DFT results

We ran r²SCAN on Mo4SiP3 (P-6m2, No. 187) and found that its calculated density is 7.20 g/cm³, its decomposition energy (negative if stable) is 35 meV/atom, its cohesive energy is 5.27 eV per atom and its density of states at the Fermi energy is 0.47 per eV per atom.

When Ir2BaB2 (I4/mmm, No. 139) is calculated with r2SCAN+rVV10, the mean atomic volume is 17.5 Å3/atom.

When WGeC2 (P3m1, No. 156) is calculated with RPBE, the calculated band-gap energy is 0.00 eV.

When ilmenite-type ZnGeO3 is calculated with HSE06@PBE, the calculated band-gap energy is 4.30 eV.

When AlLaGe (I41md, No. 109) (at 0.5 GPa) is calculated with r²SCAN, the mean atomic volume is 23.4 Å3/atom. Experiment gives AlLaGe (I41md) at ambient pressure a volume of 23.23 Å³/atom (diffraction).

When rock-salt PbSe (Fm-3m) (+1.2% uniaxial strain along [001]) is calculated with GGA-PBEsol, the frequency of the lowest Γ-point optical mode (negative values denote imaginary frequencies) is 28.64 1/cm, the average lattice thermal conductivity at room temperature is 1.572 W/m-K, the phonon thermal conductivity κ_ph in the plane normal to c at room temperature is 1.572 W/m-K, the κ_L along the c axis at room temperature is 1.574 W/m-K and the mean κ_lat of the monoisotopic crystal at room temperature is 1.579 W/m-K. In the lab, unstrained PbSe (Fm-3m) shows a thermal conductivity of 1.7 W/(m K) (298 K, lattice part), a thermal conductivity of 1.7 W/(m K) (lattice part, approximate) and a thermal conductivity of 2 W/(m K) (300 K).

We ran r²SCAN on MgPb2Sr2O7 (P-421m, No. 113) (no spin) and found that its calculated density is 5.79 g/cm³ and its cohesive energy is 4.50 eV per atom.

We ran r2SCAN+U on MoCsCl3 (C2/c, No. 15) and found that its total magnetic moment per atom is 0.00 μB/atom.